orthorhombic AlZr3Mg in Cmcm, No. 63 was studied in DFT (r2SCAN), where its zz component of the Mg electric-field-gradient tensor in its principal axis system equals -1.43 ×10²¹ V/m², its Mg-site field-gradient asymmetry parameter equals 0.94, its Mg NQCC (absolute value) equals 6.86 MHz, its highest-frequency Mg NQR line equals 1.83 MHz, its zz component of the Al electric-field-gradient tensor in its principal axis system equals 1.28 ×10²¹ V/m² and its Al-site field-gradient asymmetry parameter equals 0.77.
Mg10Ge3O16 in R-3m (no spin) was studied in DFT (r2SCAN), where its crystal density equals 4.14 g/cm^3 and its crystal binding energy relative to isolated atoms equals 5.24 eV atom⁻¹.
Within r2SCAN + spin-orbit coupling, holes in Rb2SiAs2 in Ibam is found to have a Seebeck coefficient α for a doping density of 1e+18/cm³ at 900 K of 670 uV/K, a Seebeck coefficient α for a doping density of 1e+19/cm³ at 900 K of 477 uV/K, a Seebeck coefficient α for a doping density of 1e+20/cm³ at 900 K of 283 uV/K and a Seebeck coefficient α for a doping density of 1e+21/cm³ at 900 K of 105 uV/K.
δ-Ga was studied in DFT (r2SCAN), where its average volume per atom equals 18.2 Å^3/atom. Experiment gives it a volume of 18.44 Å³/atom (191 K, diffraction).
SrMg2Au2Pb2 in R-3m was studied in DFT-PBEsol, where its average volume per atom equals 24.2 Å^3/atom.
The complex formed by a missing O atom and a Si-on-In substitution (VO–SiIn) in bixbyite In2O3 was studied in hybrid DFT (HSE06), where its pair binding energy ((Si_In-V_O)[3+] formed from Si_In[+] + V_O[2+], energy released on pairing) equals 0.57 eV.
orthorhombic RhNiCuO4 in Imma, No. 74 was studied in r2SCAN+U, where its Fermi-level spin polarization equals -100 %.
Within DFT (r2SCAN), tetragonal RhFe2Mn in I4/mmm, No. 139 (remark: doubtful: it relaxed to a cell whose proportions differ from the given one's by over 8%) is found to have an E_form of -0.02 eV atom⁻¹.
P31c Si3N4(10-10) on Pn-3m SiC2N4(110) was studied in r2SCAN+rVV10 with HSE06 band edges, where its band offset VBM(film) − VBM(substrate) equals -0.24 eV and its band offset CBM(film) − CBM(substrate) equals 0.34 eV.
Within DFT (r2SCAN), orthorhombic In4Pd2MgBa in Amm2, No. 38 is found to have an orbital-resolved DOS at EF for Ba 5d (eV⁻¹ per Ba atom) of 0.30, an orbital-resolved DOS at EF for Pd 4d (eV⁻¹ per Pd atom) of 0.15, an orbital-resolved DOS at EF for In 5s (eV⁻¹ per In atom) of 0.051 and an orbital-resolved DOS at EF for In 5p (eV⁻¹ per In atom) of 0.33.
Within hybrid DFT (HSE06), a F-on-Se substitution (FSe) in rhombohedral InGeSe in R-3m, No. 166 (remark: further charges may be stable) is found to have a (+/−) charge transition level above the VBM of 0.69 eV and a (+/−) charge transition level below the CBM of 0.06 eV.
In4GaP4As in I-4m2 (at 2 GPa) was studied in r2SCAN+D3(BJ)-ATM, where its average volume per atom equals 24.2 Å^3/atom.
Within SevenNet-0+D3(BJ) (machine-learned potential), tetragonal InMg2AgO4 in I-42m, No. 121 is found to have a lowest Γ-point phonon frequency excluding acoustic modes (imaginary reported as negative) of 66.01 cm⁻¹.
monoclinic SnCuTe2 in P2/m, No. 10 was studied in r2SCAN+rVV10, where its ρλ figure of merit along the worst transport axis equals 60.5 ×10⁻¹⁶ Ω m².
Within RPA@r2SCAN, rhombohedral W2TaB6 in R-3m, No. 166 is found to have a mixing enthalpy with respect to P6/mmm TaB2 and P6/mmm WB2 of -16.13 meV per atom.
cubic Ca2NF in Fd-3m, No. 227 was studied in hybrid DFT (HSE06), where its theoretical Eg equals 3.00 eV.
olivine-type ZnNa2Cl4 was studied in DFT (r2SCAN), where its average net Bader charge per Na atom equals 0.89 e, its average net Bader charge per Zn atom equals 1.17 e and its average net Bader charge per Cl atom equals -0.74 e.
trigonal Al2SrSi2 in P-3m1, No. 164 was studied in DFT (r2SCAN), where its interband imaginary permittivity ε″ at 3 eV equals 25 and its interband imaginary permittivity ε″ at 5 eV equals 11.
K2CsNbO4 in I-4 was studied in hybrid DFT (HSE06), where its theoretical Eg equals 4.93 eV.
Within r2SCAN+rVV10 with HSE06 band edges, β-MoTe2(001) deposited on ScF3(110) (remark: this method failed a lab check: a barrier's change between two metals on one substrate) is found to have an n-type barrier height of 1.90 eV and a p-type barrier height of 6.90 eV.
Electrons in SrLa2S2F4 in I4/mmm was studied in r2SCAN + spin-orbit coupling, where its highest power factor normalised by the relaxation time at 300 K equals 4.9 ×10¹⁰ W/(m K² s), its highest power factor normalised by the relaxation time at 600 K equals 11 ×10¹⁰ W/(m K² s) and its highest power factor normalised by the relaxation time at 900 K equals 16 ×10¹⁰ W/(m K² s).
Within DFT (r2SCAN), CsTl2GaF6 in R-3m is found to have a theoretical spin-orbit-corrected direct band-gap energy of 4.88 eV.
Within DD-RSH-CAM, interstitial H (H_i) in monoclinic Mg6SeS5 in C2/m, No. 12 is found to have a (+/−) charge transition level above the VBM of 3.00 eV and a (+/−) charge transition level below the CBM of 1.13 eV.
Within r2SCAN+U+rVV10, trigonal Mn2TlCs3Cl8 in P-3m1, No. 164 is found to have a zz component of the Tl electric-field-gradient tensor in its principal axis system of -7.46 ×10²¹ V/m², a Tl-site field-gradient asymmetry parameter of 0.00, a zz component of the Mn electric-field-gradient tensor in its principal axis system of -3.74 ×10²¹ V/m², a Mn-site field-gradient asymmetry parameter of 0.00, a Mn NQCC (absolute value) of 29.8 MHz and a highest-frequency Mn NQR line of 8.95 MHz.
Within DFT (r2SCAN), tetragonal AlAu4Ti3 in I4/mmm, No. 139 is found to have a density of states at the Fermi level of 0.43 per eV per atom.
Within DFT (r2SCAN), monoclinic Ga2Y3Si2 in C2/m, No. 12 is found to have an average net Bader charge per Y atom of 1.57 e, an average net Bader charge per Ga atom of -0.95 e and an average net Bader charge per Si atom of -1.40 e.
a film of TaO2(100) on AlGaN2(100) [wurtzite (11-20)] was studied in r2SCAN+rVV10, where its shortest nearest-neighbor distance across the interface equals 1.75 Å and its interface dipole equals 1.52 eV.
The (001) facet of orthorhombic CuFe2Ge2 in Pmma, No. 51 (terminated by Ge over 2 Fe) was studied in DFT (r2SCAN), where its WF equals 4.58 eV.
Within DFT (r2SCAN), Sr3Ni4Sn4 in I-43m is found to have a μ_0M_s of 0.094 T and a Fermi-level spin polarization of 82 %.
Nb2CoP in P21/m was studied in DFT (r2SCAN), where its elastic stiffness constant C44 equals 151 GPa, its elastic stiffness constant C55 equals 113 GPa, its elastic stiffness constant C66 equals 130 GPa, its elastic stiffness constant C15 equals -0.9 GPa, its elastic stiffness constant C25 equals 4.2 GPa and its elastic stiffness constant C35 equals -24.0 GPa.
Within DFT (r2SCAN), monoclinic SnAlPt2Sr in P21/m, No. 11 is found to have an interband imaginary permittivity ε″ at 3 eV of 7.6 and an interband imaginary permittivity ε″ at 5 eV of 6.1.
The (101) facet of orthorhombic Ga3InS4 in Pnma, No. 62 was studied in r2SCAN+rVV10, where its surface ionization energy equals 4.54 eV.